CO2 (carbon dioxide) [P4_2/mnm] by HSE06+D3 → lattice constant c 4.817 angstrom, calculated density 1.613 g/cm^3, average nearest-neighbor distance 1.162 angstrom, shortest O nearest-neighbour distance 1.162 angstrom, first-shell O bond distance (max.) 1.162 angstrom; vs measured: CO2 (solid, Pa-3): density = 1.6 g/cm³
In2NAs [P3m1], -3% biaxial strain parallel to (10-10) by DFT-r2SCAN → lattice constant c 6.366 angstrom, calculated density 6.337 g/cm^3, average nearest-neighbor distance 2.269 angstrom, shortest In nearest-neighbour distance 2.145 angstrom, first-shell In bond distance (max.) 2.359 angstrom, εzz (z normal to the (10-10) plane) 3.250 %
LaInO3 (lanthanum indate) [P6_3/mmc], -3% [11-20] uniaxial strain by DFT-r2SCAN → lattice constant c 12.47 angstrom, calculated density 6.442 g/cm^3, average nearest-neighbor distance 2.170 angstrom, shortest La nearest-neighbour distance 2.416 angstrom, first-shell La bond distance (max.) 2.441 angstrom, mean lateral strain ε_lat 1.058 %
FeCo8 [I4/mmm], -2% uniaxial strain along [100] by DFT-PBEsol → lattice constant c 3.510 angstrom, calculated density 9.357 g/cm^3, average nearest-neighbor distance 2.398 angstrom, shortest Co nearest-neighbour distance 2.384 angstrom, first-shell Co bond distance (max.) 2.498 angstrom, mean lateral strain ε_lat 0.594 %
beta-acetonitrile (C2H3N) [Cmc21], +4.5% uniaxial strain along [010] by HSE06+D3 (remark: doubtful: two programs disagree under rVV10) → lattice constant c 7.667 angstrom; vs measured: C2H3N (Cmc21): a = 6.187, b = 5.282, c = 7.887 Å (206 K, diffraction, on the paper's own axes)
HgSiAsH [P3m1] by r2SCAN+rVV10 (remark: doubtful: two programs disagree under rev-vdW-DF2) → lattice constant c 7.865 angstrom
HgCdC4N4S4 [I-4] by DFT-r2SCAN (remark: doubtful: two programs disagree under PBEsol) → lattice constant c 4.240 angstrom; vs measured: a = 11.46, c = 4.21 Å
hexagonal β-CuCNS, +0.5% biaxial strain parallel to (10-10) by DFT-r2SCAN → lattice constant c 10.97 angstrom, calculated density 2.965 g/cm^3, average nearest-neighbor distance 1.470 angstrom, shortest Cu nearest-neighbour distance 1.887 angstrom, first-shell Cu bond distance (max.) 1.887 angstrom, εzz (z normal to the (10-10) plane) -0.589 %; vs measured: unstrained CuCNS (P63mc): a = 3.85, c = 10.938 Å; unstrained CuCNS (phase not stated): density = 2.846 g/cm³
CsHgNO3Cl2 [P6_3/mmc], -0.5% biaxial strain parallel to (10-10) by DFT-r2SCAN → lattice constant c 11.36 angstrom, calculated density 4.473 g/cm^3, average nearest-neighbor distance 1.932 angstrom, shortest Cl nearest-neighbour distance 2.313 angstrom, first-shell Cl bond distance (max.) 2.313 angstrom, εzz (z normal to the (10-10) plane) 0.393 %